Calculated properties

Ni2 Rh1 Ti1 [I4/mmm, No. 139] / MACE-MPA-0 (machine-learned potential) / lowest Γ-point phonon frequency excluding acoustic modes (imaginary reported as negative) 132.9 1/cm
Fe4 Ti3 V1 [P4/mmm, No. 123] / DFT (r2SCAN) / enthalpy of formation -0.2 eV per atom
CdI2-type SnSe2 / DFT-LDA / enthalpy of formation -0.4 eV per atom [measured: formation enthalpy -120 kJ/mol (298 K, thermochemical tables)]
Ge2 In3 [P21/m, No. 11] / DFT (r2SCAN) / D_calc 6.30 g cm⁻³ / E_coh 2.98 eV per atom / density of states at the Fermi energy 0.28 per eV per atom
Er2 K2 Np1 Se6 [C2/m, No. 12] / hybrid DFT (HSE06) (remark: 4f levels left out) / calculated Eg^dir 2.54 eV
Ce2 Se5 Zr1 [Pnma, No. 62] / hybrid DFT (HSE06) / calculated band-gap energy 1.3 eV
In1 N6 Sc4 Y1 [P3m1, No. 156], neutral N monovacancy (site 3 of 6), 36-atom supercell / DFT (r2SCAN) / average outward relaxation of the first-neighbor shell around the defect 0.107 angstrom / largest displacement of a host atom 0.110 angstrom
Ga1 O8 V3 [Cm, No. 8], (111) surface plane / r²SCAN+U+rVV10 (remark: may be polar) / surface energy γ 1.0 J/m^2
Ba1 Mn1 O6 Os1 [P312, No. 149], -3% biaxial strain parallel to (0001) / hybrid DFT (HSE06) (remark: doubtful) / magnetization M 0.1 μB per atom
Cr (100)–monolayer WSe2 interface / r²SCAN+rVV10 / unrelaxed work of separation W_sep 1.695 J/m^2 / interlayer distance 2.385 angstrom / contact work function 4.171 eV / vacuum-level shift ΔE_vac upon sheet adsorption -0.062 eV
Ba1 H1 I3 O9 [P21/c, No. 14], Ba self-interstitial, equilibrated with the crystal's decomposition phases / r²SCAN with HSE06 band edges (remark: further charges may be stable) / E_form (EF at midgap) 4.37 eV
Ag1 Zn2 Zr2 [P4/mbm, No. 127] / DFT (r2SCAN) / shortest Zn–Zn distance 2.50 angstrom / minimum Ag–Zn interatomic distance 2.65 angstrom / minimum Zr–Zn interatomic distance 2.77 angstrom
NaZnFe2(PO4)3 [P212121] / r²SCAN+U / Vzz at the Na nucleus 0.61 ×10²¹ V/m² / η of the EFG at Na 0.98 / modulus of the sodium nuclear quadrupole coupling e²Qq/h 1.53 MHz / highest ν_NQR(Na) 0.880 MHz / Vzz at the Zn nucleus 3.68 ×10²¹ V/m² / η of the EFG at Zn 0.46
Ge2 I6 Sn1 [C2/m, No. 12] / r²SCAN+rVV10 / monolayer ionization potential 5.81 eV / electron affinity of the monolayer 3.67 eV / layer thickness z_max − z_min from atomic coordinates 3.73 angstrom / layer strain upon isolation from the bulk 0.0 % / centre-to-centre layer separation in the crystal 7.02 angstrom / minimum interlayer atom–atom distance 4.05 angstrom
Ca1 O6 Pd1 Se1 [P312, No. 149] / DFT (r2SCAN) / ε∞ 4.93 / ionic part of the relative permittivity 5.46 / optical refractive index 2.22 / birefringence Δn 0.584 / sub-bandgap reflectance 0.144 / electronic polarizability 14.7 Å³ per formula unit
Ac3 Cs4 O8 Y1 [R-3m, No. 166] / DFT (r2SCAN) / 5f orbital population per Ac atom (occupied states) 0.5 / normalized first moment of the occupied Ac 5f projected density of states about the VBM -1.16 eV / 2p orbital population per O atom (occupied states) 4.9 / normalized first moment of the occupied O 2p projected density of states about the VBM -1.16 eV
amorphous La37Sc24Ti23Zr16 oxide / r²SCAN+rVV10 (remark: a learned potential made the glass; this method failed its lab check; its conductivities tend to be low) / κAF(300 K) 0.859 W m⁻¹ K⁻¹ / Dth at room temperature 0.362 mm²/s
Ca2 Ga3 Ge1 Pt4 [P-4m2, No. 115] / DFT (r2SCAN) / spectral extent of optical hyperbolicity 0.00 eV / average interband ε₂ between 800 and 2500 nm 50
SrAgAs [P63/mmc], (10-11) surface, ending in half a plane of Sr over Ag / DFT (r2SCAN) / surface energy γ 0.8 J/m^2
Hf7 O16 Ti1 [P1, No. 1], hole-type charge carriers / HSE06+SOC / thermopower S with 1e+18 carriers/cm³ at 900 K 803 μV/K / thermopower S with 1e+19 carriers/cm³ at 900 K 604 μV/K / thermopower S with 1e+20 carriers/cm³ at 900 K 407 μV/K / thermopower S with 1e+21 carriers/cm³ at 900 K 215 μV/K
Al1 P1 S4 [P-42c, No. 112], Cl on the S site / r²SCAN+rVV10 with HSE06 band edges / ZPL energy for hole capture by the -1 charge state 2.01 eV / relaxation energy for hole capture in charge state -1 0.73 eV / mean phonon energy ħω for hole capture at q = -1 35 meV / lower limit on the Huang–Rhys factor for hole capture by a center of charge -1 20.8 / classical NMP hole-capture barrier (initial charge state -1) 0.57 eV / luminescence band maximum for radiative capture of a hole by the defect with charge -1 1.29 eV
Mg1 Mn2 Pb1 Te4 [R3m, No. 160] / PBEsol+DMFT (remark: not the ground state) / largest long-lived d-shell local moment in the paramagnetic state 4.834 μB / maximum equal-time d-shell moment 4.851 μB
SrPd2Ga5 [Immm] / DFT (r2SCAN) / ⟨v_F²⟩^(1/2) 0.87 ×10⁶ m/s / logarithmic average phonon frequency ω_log 9.3 meV / α²F(ω)/ω-weighted RMS phonon energy 12 meV / EPC constant λ × second moment of the phonon energy ⟨ω²⟩ 78 meV² / λ-weighted median phonon energy 8.6 meV / highest phonon energy ħω_max 36 meV
F1 K2 O2 Rh1 [P-3m1, No. 164] / DFT (PBEsol) / calculated lowest direct band-gap energy E_dir 1.685 eV
Bi3 Li1 O8 [Cmmm, No. 65] / HSE06 with spin-orbit coupling / Eg,dir − Eg (HSE06+SOC) 0.00 eV / Eg(HSE06) − Eg(HSE06+SOC) -0.05 eV
1T-PtS2 / TASK (remark: doubtful) / directional harmonic mean hole mass ⟨1/mh*⟩⁻¹ 0.553 m₀
As4 Hf1 Ni4 Ti1 Zr1 [Pm, No. 6] / DFT (r2SCAN) / density of states at the Fermi level with spin-orbit coupling 0.23 per eV per atom
Cr2 O7 Zn2 [Cm, No. 8] / r²SCAN+U / stiffness matrix element C46 -2.7 GPa
Cu2Au8In [C2/m] / DFT (r2SCAN) / density of states at the Fermi level 0.28 per eV per atom
Ag2 K1 O4 Rb1 [Amm2, No. 38], at a pressure of 7.5 GPa / DFT (r2SCAN) / volume 16 Å³ per atom
Au1 Sb2 Ti6 [P-62m, No. 189] / DFT (r2SCAN) / wavelength of the reflectance dip 550 nm / reflectance R(λ_dip) 49 %
Ba3 Mn1 O8 Ti2 [P-3m1, No. 164] / r²SCAN+U / ab-plane effective electron mass 1.8 m₀ / effective electron mass in the c direction 1.5 m₀